formula	space group	system	experimental value	method	result
beta-ZnP₂	-	S-for-P substitution (S_{P}), at (0.38, 0.57, 0.72) on a 4e lattice site	-	DFT-HSE06	no-phonon line energy for electron trapping by the defect in charge state +1 0.75 eV; relaxation energy for electron capture in charge state +1 0.32 eV; mean phonon energy E_ph for capture of an electron by the +1 charge state 26 meV; lower-bound estimate of the Huang–Rhys parameter S for electron trapping in charge state +1 12.2; classical electron capture barrier ΔE_b (initial charge +1) 0.14 eV; vertical emission energy for radiative electron capture by the +1 state 0.43 eV
monoclinic La₃Ni₂Ga₃	C2/m, monoclinic	-	-	DFT-r2SCAN	occupation n_4s per Ga atom 1.2; Ga 4s-band center vs. E_F (occupied states) -6.30 eV; occupation n_4p per Ga atom 2.1; Ga 4p-band center vs. E_F (occupied states) -1.93 eV
triclinic Sr₄CoIr₃O₁₂	P1̄, triclinic	-	-	r2SCAN+U	spontaneous magnetization 0.38 T; spin polarization of the density of states at the Fermi level -95 %
Rb2TeSe4	C2/m	holes	-	HSE06+SOC	Seebeck coefficient (1e+18 cm⁻³ doping, 600 K) 709 uV/K; Seebeck coefficient (1e+19 cm⁻³ doping, 600 K) 511 uV/K; Seebeck coefficient (1e+20 cm⁻³ doping, 600 K) 315 uV/K; Seebeck coefficient (1e+21 cm⁻³ doping, 600 K) 132 uV/K
YSc2Te	Cmcm	(010) surface	-	r2SCAN+rVV10	surface energy 1.1 J/m²
hexagonal AgReN₂	P6̄m2, hexagonal	elements: metals	-	DFT-r2SCAN	E_form of the lowest-energy stoichiometric antisite pair 10.81 eV
trigonal BaMg₂P₂	P3̄m1, trigonal	-	-	PET-OMat-S (machine-learned potential)	orientation-averaged phonon thermal conductivity at 300 K 5.050 W/(m K); κ_L (⊥ c, 300 K) 5.571 W/(m K); lattice thermal conductivity parallel to c (300 K) 4.009 W/(m K); directionally averaged lattice thermal conductivity at 300 K without isotope scattering 5.122 W/(m K)
monoclinic Cu₃AuZn₂	C2/c, monoclinic	-	-	DFT-r2SCAN	average Cu Bader charge 0.00 e; average Au Bader charge -0.69 e; average Zn Bader charge 0.35 e
Ag2HgSiS4	I-42m	-	-	DFT-r2SCAN	largest linear electro-optic coefficient 6.20 pm/V; maximum n³r 113 pm/V; largest electro-optic n³r normalised to the permittivity along the field 11.1 pm/V
tetragonal UCu₂Si₂	P4/nmm, tetragonal	-	UCu2Si2 (I4/mmm): saturation moment per atom 0.31 μB (single crystal, 4.2 K, magnetisation)	DFT-PBEsol	net spin moment 0.4 Bohr magnetons per atom
tetragonal Sc₄Ir₃Ag	P4/mmm, tetragonal	-	-	DFT-r2SCAN	ρ × λ (worst axis) 22.0 ×10⁻¹⁶ Ω m²
rhombohedral Ba₃La₃MgSe₈	R3̄m, rhombohedral	-	-	r2SCAN+rVV10	Ba 5d partial density of states at the Fermi level per eV per Ba atom 0.49; La 5d partial density of states at the Fermi level per eV per La atom 0.65; La 4f partial density of states at the Fermi level per eV per La atom 0.049; Se 4p partial density of states at the Fermi level per eV per Se atom 0.020
tetragonal La₅Au₂Zn	I4/mcm, tetragonal	-	-	DFT-r2SCAN	shear modulus G 14.5 GPa; tensile modulus 38.9 GPa; negative ratio of transverse to axial strain 0.34; theoretical density 8.13 g/cm3; hydrostatic bulk modulus 37.1 GPa; universal anisotropic index 0.80
Cu2Al2Te3S	C2	Si on Al's site	-	DFT-HSE06	(+/0) level relative to the valence band maximum 1.36 eV; (+/0) level's depth below the conduction band minimum 0.70 eV; (0/−) level relative to the valence band maximum 1.45 eV; (0/−) level's depth below the conduction band minimum 0.61 eV
Sc2TiPt3	Immm	-	-	DFT-r2SCAN	DOS near E_F (about ±0.2 eV) 0.511 states/eV per atom
orthorhombic YAsS₃	Ama2, orthorhombic	temperature: 600 K	-	r2SCAN+rVV10	100 × F_cubic/F_harmonic at classical thermal displacements 27; Γ_4ph as a percentage of Γ_total for heat-carrying phonons 23; percentage contribution of tunneling to thermal conductivity 36